Computed values

Ti₄Fe₂As₃ [Amm2] by r²SCAN -> modulus of rigidity 85.7 GPa, Young's modulus 216 GPa, Poisson's ratio σ 0.26, crystallographic density Dx 6.65 g/cm^3, B 148 GPa, universal elastic anisotropy (AU) 0.18
BaSr2In9 [R-3m] by r²SCAN -> ħω_p (intraband, unscreened) 4.48 eV, lowest plasmon energy 10.75 eV, localised surface plasmon Q factor (−ε1/ε2) for 633 nm light 0.80, solar absorptance at zero transmittance 26 %, visible light transmittance of a 10 nm film 22 %, energy width ΔE of the hyperbolic window 0.00 eV
CeIr₂Ge₂ [P4/nmm], (112) facet, terminated by IrGe over Ce₂Ir₂Ge₂ by r²SCAN -> tensile surface stress τ averaged over in-plane directions 2.7 N/m
CaAuInGa [Cmc2₁], (010) facet, 15.8 Å film by r2SCAN-L -> average DOS within approximately ±0.2 eV of the Fermi level 0.356 states/eV per atom
K₂BaPuF₈ [I4̄m2] by r²SCAN -> effective density of states for holes at T = 300 K 1.9e+21 cm⁻³, splitting between the top valence band and the next same-spin band 0.14 eV, energy distance to the opposite-spin VBM 1.94 eV
Ba₄Zn [I4/m] by GGA-PBEsol -> lowest q = 0 optical phonon frequency ν_opt (minus sign if imaginary) 44.90 cm-1
chalcopyrite copper gallium sulfide by r2SCAN0 -> mean atomic volume 18.6 Å³/atom; vs experiment: volume 18.72 Å³/atom (diffraction)
MgRh₃In₂ [Cmmm] by r²SCAN -> ħω_p (intraband, unscreened) 4.58 eV, lowest principal unscreened plasma frequency 4.52 eV, lowest plasmon energy 14.51 eV, localised surface plasmon Q factor (−ε1/ε2) for 633 nm light 0.07, solar absorptance at zero transmittance 44 %, visible light transmittance of a 10 nm film 26 %
ε-nickel nitride, +2.4% biaxial strain in the (10-10) plane, other dimensions held by r²SCAN -> lowest q = 0 optical phonon frequency ν_opt (minus sign if imaginary) 132.2 cm-1
ScBO3 [P21/c] by r²SCAN -> mean atomic volume 9.5 Å³/atom; vs experiment: ScBO3 (R-3c): volume 9.93 Å³/atom (diffraction)
Ca₃MoN₄ [Pmn2₁], at 300 K by r²SCAN -> heat-carrier mean free path (median) 51 nm, v_median of heat-carrying phonons 3.7 km/s, median heat-carrier lifetime 14 ps
h-boron nitride [P6₃/mmc], Si at an interstitial site (Siᵢ) by r2SCAN+rVV10 with HSE06 band edges -> number of singly occupied orbitals in the +2 charge state 0.00, number of singly occupied orbitals in the +1 charge state 1, number of singly occupied orbitals in the 0 charge state 2, number of singly occupied orbitals in the -1 charge state 1, number of singly occupied orbitals in the -2 charge state 0.00
Y₅Pb₃ [P6₃/mcm] by r²SCAN -> B 61.4 GPa
C₁₃H₁₂ClCuN₉S [Cmc2₁] by r2SCAN+rVV10 -> opposite-spin valence band edge below the VBM 0.10 eV, opposite-spin CBM relative to the overall CBM 1.48 eV
P6₃/mmc MoS₂(0001)/R3̄m Ba₃As₂O₈(0001) heterojunction by r2SCAN+rVV10 with HSE06 band edges -> valence band offset Ev(MoS₂) − Ev(Ba₃As₂O₈) 0.279 eV, conduction band offset Ec(MoS₂) − Ec(Ba₃As₂O₈) -4.54 eV
fcc cobalt by GGA-PBEsol -> crystallographic density Dx 9.451 g/cm^3, mean nearest-neighbor separation 2.447 Å, a-axis lattice constant 3.460 Å, mean distance d_avg of the 12 nearest atoms from the Co site 2.447 Å; vs experiment: density 8.8 g/cm³ (fcc, 298 K), a = 3.552 Å (α, fcc, phase stable above 400 C)
Pnma YScO₃(100)/Pm3̄m SrTiO₃(110) heterojunction by r2SCAN+rVV10 with HSE06 band edges -> valence band offset Ev(YScO₃) − Ev(SrTiO₃) -0.236 eV, conduction band offset Ec(YScO₃) − Ec(SrTiO₃) 2.73 eV
CaHf₈Zr₁₂Nb₆N₂₇ [Fm3̄m] by GGA-PBEsol -> crystallographic density Dx 9.42 g/cm^3, energy relative to competing phases 46 meV per atom, electronic DOS g(EF) 0.30 per eV per atom
cotunnite hafnium oxide, substitutional Co impurity at the Hf site (Co_Hf), 12.5% Co by evGW0@r2SCAN (remark: doubtful: the cells may be in different spin or electronic states, so their differences needn't come from the stated change) -> theoretical largest Eg near the Fermi energy 1.834 eV, theoretical HOMO-LUMO energy gap ΔEHL 1.834 eV; vs experiment: undoped HfO2 (amorphous): band gap 5.7 eV (electron energy loss spectroscopy)
Si₃N₄ (silicon nitride), B diffusing interstitially, β-phase, singly negative by CCSD(T) embedded in RPA+ (remark: this method missed its lab check) -> E_mig for diffusion along [0 0 1] 0.95 eV
olivine-type Mg₂SnS₄, Sn vacancy defect (v_Sn) by HSE06 (remark: further charges may be stable) -> transition level ε(2+/0) measured from the VBM 1.72 eV, transition level ε(2+/0) measured down from the CBM 1.52 eV, transition level ε(0/2−) measured from the VBM 2.28 eV, transition level ε(0/2−) measured down from the CBM 0.97 eV, transition level ε(2−/4−) measured from the VBM 2.72 eV, transition level ε(2−/4−) measured down from the CBM 0.52 eV
Cs₃Cu₂SnBr₉ [P3̄m1] by r2SCAN+rVV10 -> magnetic moment on the copper atom 0.16 Bohr magnetons
La₂MgIr₅B₂ [P4/mbm] by r²SCAN -> imaginary part of the dielectric constant due to interband transitions at 3 eV 13, imaginary part of the dielectric constant due to interband transitions at 5 eV 12
Pmc2₁ AlInN₂(010) [wurtzite (10-10)]/Pnma LaBO₃(101) heterojunction by r2SCAN+rVV10 with HSE06 band edges -> valence band offset Ev(AlInN₂) − Ev(LaBO₃) 1.71 eV, conduction band offset Ec(AlInN₂) − Ec(LaBO₃) -2.51 eV